Simulation summary

| compound | space group | case | functional | remark | net moment [μB per atom] | experimental value |
|---|---|---|---|---|---|---|
| Ga3Se4 | #215 | - | r²SCAN+rVV10 | - | 0.00 | - |
| Co3In2O8 | C2/m | (110) surface, 14.8 Å film | GGA-PBEsol | - | 0.18 | - |
| TlSrMnCl6 | P-3 | - | r²SCAN+U+rVV10 | - | 0.00 | - |
| NiBr3 | #148 | - | r²SCAN+U+rVV10 | - | 0.25 | - |
| Ba2ErBiO6 | #225 | using the Ba2ErSbO6 cell parameters | GGA-PBEsol | - | 0.30 | - |
| Y6IrO12 | #148 | - | r²SCAN | the magnetic order is undecided | 0.16 | - |
| AmVO4 | Fddd | - | r²SCAN | - | 0.00 | - |
| Fe2TiSi | Fm-3m | - | r²SCAN | - | 0.00 | - |
| La6NiAg2 | #14 | - | r²SCAN | - | 0.14 | - |
| SrCu3V4O12 | #12 | - | r²SCAN | - | 0.06 | - |
| CPN3 | #167 | - | r²SCAN+rVV10 | - | 0.00 | - |
| Heusler FeCo2Ge | - | under uniaxial strain of -1.2% in the [110] direction | LDA | - | 1.13 | unstrained FeCo2Ge (Fm-3m): net moment 1.44 μB/atom |
| Pb2NpS4 | #55 | - | r²SCAN+rVV10 | - | 0.43 | - |
| AgTaS3 | #63 | - | r²SCAN+rVV10 | - | 0.00 | - |
| KCu4MgV3O13 | #11 | - | r²SCAN | - | 0.00 | - |
| CuAlCr4Te8 | #216 | - | r²SCAN+rVV10 | - | 0.00 | - |
| PtScF6 | #2 | - | r²SCAN | - | 0.00 | - |
| Y3Ni13B2 | #191 | - | r²SCAN | - | 0.00 | Y3Ni13B2 (phase not stated): saturation moment per atom 0.0139 μB (5 K, in 5 T, weak ferromagnetism) |
| Y4CoSe3 | #13 | - | r²SCAN | - | 0.00 | - |
| SrZr2NbN5 | Cmc21 | - | r²SCAN | - | 0.00 | - |
| L12 YbPd3 | - | - | r²SCAN | the magnetic order is undecided | 0.00 | - |
| Mn2Ti3N3 | #139 | - | r²SCAN | - | 0.00 | - |
| Cu5O2(AsO4)2 | #2 | - | r²SCAN | - | 0.00 | - |
| NaOsO3 | #62 | - | r²SCANh | in its own antiferromagnetic order | 0.00 | - |